Compound & Space group & System & experimental value & Method & Remark & Result \\
\hline
Rb$_{6}$AuI$_{3}$Br$_{2}$ & C2/m & - & - & r²SCAN+rVV10 & - & vibrational free energy (50 K) 9 meV/atom; vibrational free energy (100 K) -3 meV/atom; vibrational free energy (200 K) -44 meV/atom; vibrational free energy (298 K) -97 meV/atom; vibrational free energy (600 K) -303 meV/atom; vibrational free energy (1000 K) -638 meV/atom \\
Hf4Pb2C3 & C2/m & no spin & - & DFT (r2SCAN) & - & theoretical band gap 0.0 eV \\
Ta$_{4}$W$_{5}$ & P$\bar{3}$m1 & - & - & EAM (force field) & - & bulk modulus 249 GPa \\
Sr$_{8}$ZnAl$_{2}$ & C2/m & - & - & DFT (r2SCAN) & - & nearest neighbours (Sr–Al) 3.33 Å; nearest neighbours (Sr–Zn) 3.45 Å \\
Si6CGe5 & C2 & - & - & DFT (PBEsol) & - & theoretical gap between filled and empty levels 0.067 eV \\
CsRbLi$_{2}$I$_{4}$ & Imm2 & -1% biaxial strain in the (100) plane & - & rSCAN & - & energy relative to the unstrained cell 0.620 meV/atom; mean in-plane stress, positive in tension -0.231 GPa \\
Ag2Mo2O7 & P-1 & Er on Ag's site, site 2i at 0.23 0.73 0.54 & - & DD-RSH-CAM & further charges may be stable; 4f levels left out & transition level above valence band (+2/+1) 2.63 eV; transition level below conduction band (+2/+1) 1.44 eV \\
YLu & P$\bar{6}$m2 & 3 + 3 superlattice & - & hybrid DFT (HSE06) & - & density of states within about 0.4 eV of the Fermi level 1.393 states/eV per atom \\
Bi0.5Sb0.5O2 & C2/c & random alloy & - & hybrid DFT (HSE06) & - & theoretical band gap 2.2 eV \\
Mg$_{0.7}$Cu$_{0.21}$Au$_{0.09}$ amorphous alloy & - & - & - & DFT (r2SCAN) & a learned potential made the glass; this method failed its lab check & total thermal conductivity (600 K) 22.8 W/(m K) \\
anatase titanium dioxide & - & -1.5% uniaxial strain along [100], other dimensions held & TiO2 (I41/amd): exciton binding 0.18 eV (for the direct exciton, relative to the direct gap, at 20 K, by photoemission and ellipsometry, on an n-doped single crystal); unstrained TiO2 (anatase, I41/amd): refractive index 2.6 (at 589 nm, single value) & HSE06+BSE & - & binding energy of the lowest direct exciton 0.363 eV; energy of the lowest bright exciton 3.732 eV; onset of strong absorption (10 per μm) 3.590 eV; reflectance at 589 nm 19.02 %; refractive index at 589 nm 2.547 \\
Ca3WN3 & P63/m & C substituting for N, 1 in 12 & - & DFT (PBEsol) & - & density of states within about 0.4 eV of the Fermi level 0.472 states/eV per atom \\
Mn$_{3}$Ir & Pm$\bar{3}$m & - & - & DFT (PBEsol) & - & formation energy -0.1 eV/atom \\
HfMnAuRh & F-43m & - & - & DFT (r2SCAN) & - & lowest optical phonon at the zone centre (negative if imaginary) 84.24 cm⁻¹ \\
Na3Cu(NO3)(P2O7)·3H2O & P21/m & - & - & DFT (r2SCAN) & - & elastic constant (C11) 62.1 GPa; elastic constant (C12) 15.3 GPa; elastic constant (C13) 18.0 GPa; elastic constant (C22) 56.0 GPa; elastic constant (C23) 23.3 GPa; elastic constant (C33) 66.0 GPa \\
Sc$_{2}$RuPt & P4/mmm & - & - & DFT (r2SCAN) & metallic, and in good metals electrons carry most of the heat & bulk over shear modulus 2.13; longitudinal sound speed 5.16 km/s; transverse sound speed 2.77 km/s; mean sound speed 3.09 km/s; Debye temperature 359 K; minimum lattice thermal conductivity 0.91 W/(m K) \\